Calculated properties

La₄Pb₃ (I4̄3d, No. 220) / DFT (PBEsol) / bulk modulus: 49 GPa
RhPd4Al5 (P4/mmm) / DFT (r2SCAN) / bulk modulus: 179 GPa
ScPd6Zn5 (Cmmm) / DFT (r2SCAN) / bulk modulus: 152 GPa
CdMgO₂ (I4̄2d, No. 122) / SevenNet-0 (machine-learned potential) / bulk modulus: 103 GPa
BBaPt₂ (Ima2, No. 46) / DFT (r2SCAN) / bulk modulus: 93 GPa
PdPtTi (Pnma, No. 62) / DFT (r2SCAN) / bulk modulus: 202 GPa
CdBeTe2 (I-42d) / r2SCAN+rVV10 / bulk modulus: 51 GPa
CoTaV (Amm2, No. 38) / DFT (r2SCAN) / bulk modulus: 209 GPa
Y6PSe3S2 (C2/m) / PET-OMat-S (machine-learned potential) / bulk modulus: 78 GPa
MoSi2-type AlAu₂ (I4/mmm, No. 139) / DFT (r2SCAN) / bulk modulus: 150 GPa
BaO₄W (I4₁/amd, No. 141) / DFT (r2SCAN) / bulk modulus: 57 GPa; vs experimental value: BaO4W (scheelite, I41/a): bulk modulus 52 GPa (300 K, powder x-ray diffraction under pressure)
CoSbU (F4̄3m, No. 216) / MACE-MPA-0 (machine-learned potential) / bulk modulus: 118 GPa
BaCu₂P₂ (P4/nmm, No. 129) / PET-OMat-S (machine-learned potential) / bulk modulus: 74 GPa
AuGe₂La₂Zn (Pmm2, No. 25) / DFT (r2SCAN) / bulk modulus: 82 GPa
Bi₃NaO₁₀V₂ (P1, No. 1) / DFT (r2SCAN) / bulk modulus: 43 GPa
CHf₄O₂Zr₂ (C2/m, No. 12) / hybrid DFT (HSE06) / bulk modulus: 177 GPa